Simulation summary

PON3H6 (space group P21/c) was studied in r²SCAN+rVV10, where its electron density of states mass equals 0.51 m_e, its effective density of conduction states at 300 K equals 9.2e+18 per cm³, its distance to the next conduction band equals 1.65 eV, its hole mass equals 5.5 m_e, its hole density of states mass equals 5.5 m_e and its effective density of valence states at 300 K equals 3.2e+20 per cm³.
Within r²SCAN+rVV10, Cs2LiVS4 (space group #70) is found to have an electron density of states mass of 2.2 m_e, an effective density of conduction states at 300 K of 8.3e+19 per cm³, a distance to the next conduction band of 0.00 eV, a hole mass of 2.5 m_e, a hole density of states mass of 4.8 m_e and an effective density of valence states at 300 K of 2.7e+20 per cm³.
Cs3RbZn2Cl8 (space group P-3m1) was studied in r²SCAN+rVV10, where its electron density of states mass equals 0.42 m_e, its effective density of conduction states at 300 K equals 6.8e+18 per cm³, its distance to the next conduction band equals 1.23 eV, its hole mass equals 8.3 m_e, its hole density of states mass equals 9.7 m_e and its effective density of valence states at 300 K equals 7.5e+20 per cm³.
Within r²SCAN+rVV10, C5H4AgF3N2O3S (space group C2/c) is found to have an electron density of states mass of 7.0 m_e, an effective density of conduction states at 300 K of 4.7e+20 per cm³, a distance to the next conduction band of 0.00 eV, a hole mass of 5.4 m_e, a hole density of states mass of 6.9 m_e and an effective density of valence states at 300 K of 4.6e+20 per cm³.
Li3CuH4 (space group #31) was studied in r2SCAN, where its electron density of states mass equals 0.88 m_e, its effective density of conduction states at 300 K equals 2.1e+19 per cm³, its distance to the next conduction band equals 0.49 eV, its hole mass equals 1.2 m_e, its hole density of states mass equals 1.5 m_e and its effective density of valence states at 300 K equals 4.4e+19 per cm³.
Within r2SCAN, CsGe (space group #142) is found to have an electron density of states mass of 1.0 m_e, an effective density of conduction states at 300 K of 2.7e+19 per cm³, a distance to the next conduction band of 0.00 eV, a hole mass of 1.5 m_e, a hole density of states mass of 1.3 m_e and an effective density of valence states at 300 K of 3.7e+19 per cm³.
Within r2SCAN, RaZn2Si2O7 (space group #63) is found to have an electron density of states mass of 0.39 m_e, an effective density of conduction states at 300 K of 6.2e+18 per cm³, a distance to the next conduction band of 2.24 eV, a hole mass of 2.7 m_e, a hole density of states mass of 2.9 m_e and an effective density of valence states at 300 K of 1.3e+20 per cm³.
C7H8N4S (space group #4) was studied in r²SCAN+rVV10, where its electron density of states mass equals 11 m_e, its effective density of conduction states at 300 K equals 9.5e+20 per cm³, its distance to the next conduction band equals 0.00 eV, its hole mass equals 4.2 m_e, its hole density of states mass equals 3.3 m_e and its effective density of valence states at 300 K equals 1.5e+20 per cm³.
C34H28N4 (space group #12) was studied in r²SCAN+rVV10, where its electron density of states mass equals 9.8 m_e, its effective density of conduction states at 300 K equals 7.7e+20 per cm³, its distance to the next conduction band equals 0.81 eV, its hole mass equals 24 m_e, its hole density of states mass equals 10 m_e and its effective density of valence states at 300 K equals 8.5e+20 per cm³.
SnSe2 (space group #166) was studied in r²SCAN+rVV10, where its electron density of states mass equals 0.76 m_e, its effective density of conduction states at 300 K equals 1.7e+19 per cm³, its distance to the next conduction band equals 3.56 eV, its hole mass equals 0.68 m_e, its hole density of states mass equals 4.0 m_e and its effective density of valence states at 300 K equals 2e+20 per cm³.
Within r2SCAN, Cs2TiO2S (space group #63) is found to have an electron density of states mass of 1.2 m_e, an effective density of conduction states at 300 K of 3.4e+19 per cm³, a distance to the next conduction band of 0.09 eV, a hole mass of 1.5 m_e, a hole density of states mass of 1.6 m_e and an effective density of valence states at 300 K of 5.1e+19 per cm³.
Within r²SCAN+U, Ni2Sc2O7 (space group #227) is found to have an electron density of states mass of 1.6 m_e, an effective density of conduction states at 300 K of 5.2e+19 per cm³, a distance to the next conduction band of 0.00 eV, a hole mass of 1.5 m_e, a hole density of states mass of 4.6 m_e and an effective density of valence states at 300 K of 2.5e+20 per cm³.
TlBaPaS4 (space group #107) was studied in r²SCAN+rVV10, where its electron density of states mass equals 5.9 m_e, its effective density of conduction states at 300 K equals 3.6e+20 per cm³, its distance to the next conduction band equals 0.00 eV, its hole mass equals 1.0 m_e, its hole density of states mass equals 1.7 m_e and its effective density of valence states at 300 K equals 5.5e+19 per cm³.
C14H16F2O2 (space group P-1) was studied in r²SCAN+rVV10, where its electron density of states mass equals 6.2 m_e, its effective density of conduction states at 300 K equals 3.9e+20 per cm³, its distance to the next conduction band equals 0.04 eV, its hole mass equals 7.1 m_e, its hole density of states mass equals 6.8 m_e and its effective density of valence states at 300 K equals 4.5e+20 per cm³.
Ba5As2O2 (space group #46) was studied in r²SCAN+rVV10, where its electron density of states mass equals 0.34 m_e, its effective density of conduction states at 300 K equals 5.1e+18 per cm³, its distance to the next conduction band equals 0.16 eV, its hole mass equals 1.2 m_e, its hole density of states mass equals 3.5 m_e and its effective density of valence states at 300 K equals 1.7e+20 per cm³.
Within r2SCAN, SrY2O4 (space group #63) is found to have an electron density of states mass of 0.79 m_e, an effective density of conduction states at 300 K of 1.8e+19 per cm³, a distance to the next conduction band of 0.24 eV, a hole mass of 3.0 m_e, a hole density of states mass of 6.8 m_e and an effective density of valence states at 300 K of 4.4e+20 per cm³.
SrLaFeSnO6 (space group #7) was studied in r²SCAN+U, where its electron density of states mass equals 29 m_e, its effective density of conduction states at 300 K equals 3.9e+21 per cm³, its distance to the next conduction band of its spin equals 0.00 eV, its hole mass equals 2.8 m_e, its hole density of states mass equals 3.6 m_e and its effective density of valence states at 300 K equals 1.7e+20 per cm³.
Rb2VCl4F2 (space group C2/m) was studied in r²SCAN+U+rVV10, where its electron density of states mass equals 14 m_e, its effective density of conduction states at 300 K equals 1.3e+21 per cm³, its distance to the next conduction band of its spin equals 0.00 eV, its hole mass equals 14 m_e, its hole density of states mass equals 11 m_e and its effective density of valence states at 300 K equals 8.7e+20 per cm³.
GeS (space group P4/nmm) was studied in r²SCAN+rVV10, where its electron density of states mass equals 0.92 m_e, its effective density of conduction states at 300 K equals 2.2e+19 per cm³, its distance to the next conduction band equals 0.14 eV, its hole mass equals 0.13 m_e, its hole density of states mass equals 0.48 m_e and its effective density of valence states at 300 K equals 8.4e+18 per cm³. When GeS (orthorhombic layered, Pnma) is measured, the hole mass is 1.59 m_e (along b, 77 K, ARPES).
Ca4BiSbI2 (space group P2/m) was studied in r²SCAN+rVV10, where its electron density of states mass equals 0.97 m_e, its effective density of conduction states at 300 K equals 2.4e+19 per cm³, its distance to the next conduction band equals 0.00 eV, its hole mass equals 1.0 m_e, its hole density of states mass equals 1.2 m_e and its effective density of valence states at 300 K equals 3.4e+19 per cm³.
CaLa2FeO6 (space group #12) was studied in r²SCAN+U, where its electron density of states mass equals 5.6 m_e, its effective density of conduction states at 300 K equals 3.4e+20 per cm³, its distance to the next conduction band of its spin equals 1.07 eV, its hole mass equals 2.4 m_e, its hole density of states mass equals 4.2 m_e and its effective density of valence states at 300 K equals 2.2e+20 per cm³.
Within r2SCAN, Cs2SrCu2H6 (space group #166) is found to have an electron density of states mass of 2.1 m_e, an effective density of conduction states at 300 K of 7.7e+19 per cm³, a distance to the next conduction band of 0.93 eV, a hole mass of 6.5 m_e, a hole density of states mass of 19 m_e and an effective density of valence states at 300 K of 2e+21 per cm³.
Within r²SCAN+U, Rb2FeIF6 (space group #139) is found to have an electron density of states mass of 7.0 m_e, an effective density of conduction states at 300 K of 4.7e+20 per cm³, a distance to the next conduction band of its spin of 0.27 eV, a hole mass of 7.1 m_e, a hole density of states mass of 11 m_e and an effective density of valence states at 300 K of 9.8e+20 per cm³.
Within r²SCAN+rVV10, LiTl2TbCl6 (space group #14) is found to have an electron density of states mass of 0.80 m_e, an effective density of conduction states at 300 K of 1.8e+19 per cm³, a distance to the next conduction band of 0.00 eV, a hole mass of 1.8 m_e, a hole density of states mass of 3.0 m_e and an effective density of valence states at 300 K of 1.3e+20 per cm³.